crystal  symmetry  system  expt.  method  remark  result
La₄CoBiSb  Amm2  uniaxial strain ∥ [100]: -1.5%  -  PBEsol+DMFT  -  theoretical energy gap 0.00 eV
PrB3O6  C2/c  (10-1) surface, ending in 2 O over B  -  r2SCAN meta-GGA  4f levels left out  position of filled surface states above the valence band edge 0.34 eV; bulk CBM minus lowest unoccupied surface-state energy 0.55 eV; scalar surface stress ½ Tr f (positive if tensile) 1.8 N/m
Fe3Co4Al  P4/mmm  -  -  r2SCAN+DMFT at 600 K with a fixed double counting  -  DMFT magnetic-ion character of the band-edge states (lesser of the two edge values, 0 if there is no gap or a broad band defines it) 0.00 %; mean long-time local moment on iron in dynamical mean-field theory 2.42 Bohr magnetons
C10H10CaO8S2  P-1  -  -  r2SCAN+rVV10  -  avg. Bader charge (Ca) 1.69 e; avg. Bader charge (H) 0.31 e; avg. Bader charge (C) -0.05 e; avg. Bader charge (O) -1.39 e; avg. Bader charge (S) 3.39 e
Y4SiBiSe2  P2/m  -  -  r2SCAN+rVV10  -  real permittivity ε′ at 633 nm 7.1; imaginary part of the dielectric function at 633 nm 10
YRh₂Zn  P4/mmm  -  -  r2SCAN meta-GGA  -  bandwidth of hyperbolic dispersion 0.00 eV; mean ε2 over 800–2500 nm (interband only, no Drude term) 17
VTaNbC₃  P-3m1  -  -  r2SCAN+rVV10  -  E_form -0.65 eV atom⁻¹
orthorhombic SiP  -  -  a = 3.526, b = 20.563, c = 13.666 Å (293 K, diffraction, on the paper's own axes)  revPBE+D3  -  a-axis length 3.478 angstrom; b lattice parameter 20.292 angstrom; c lattice constant 12.695 angstrom
Pt₂Al₃  P-3m1  -  -  r2SCAN meta-GGA  -  critical temperature Tc (Coulomb pseudopotential μ* = 0.10) 0.00 K; critical temperature Tc (Coulomb pseudopotential μ* = 0.16) 0.00 K
Cu₂CrSe₄  I-42m  nanosheet, thickness of 3 layers  -  r2SCAN meta-GGA  -  theoretical energy gap 0.24 eV
La3CuGa10  Pmmm  -  -  r2SCAN meta-GGA  -  electric field gradient Vzz at Cu -0.71 ×10²¹ V/m²; η of the EFG at Cu 0.46; magnitude of the Cu quadrupole coupling constant 3.79 MHz; highest NQR transition frequency for Cu 1.96 MHz
Tm₃Y₁₃O₂₄  P1  -  -  r2SCAN meta-GGA  -  E_form -3.90 eV atom⁻¹
NaAc(CO₃)₂  Pmc2₁  -  -  r2SCAN meta-GGA  -  distance to the convex hull 0.0 meV/atom; cohesive energy 6.02 eV atom⁻¹; volumetric mass density 4.82 g/cc; energy of formation including the spin-orbit interaction -2.329 eV atom⁻¹
SrIrCl6  C2/c  -  -  HSE06 hybrid DFT  -  max abs(m) in Ir atomic spheres 0.57 Bohr magnetons
MnVCo₆Al₄  I4/mmm  -  -  PET-OMat-S (machine-learned potential)  -  E_form -0.45 eV atom⁻¹
ScNi₃C  Pm-3m  -  -  r2SCAN meta-GGA  -  V/N 11.3 Å³ per atom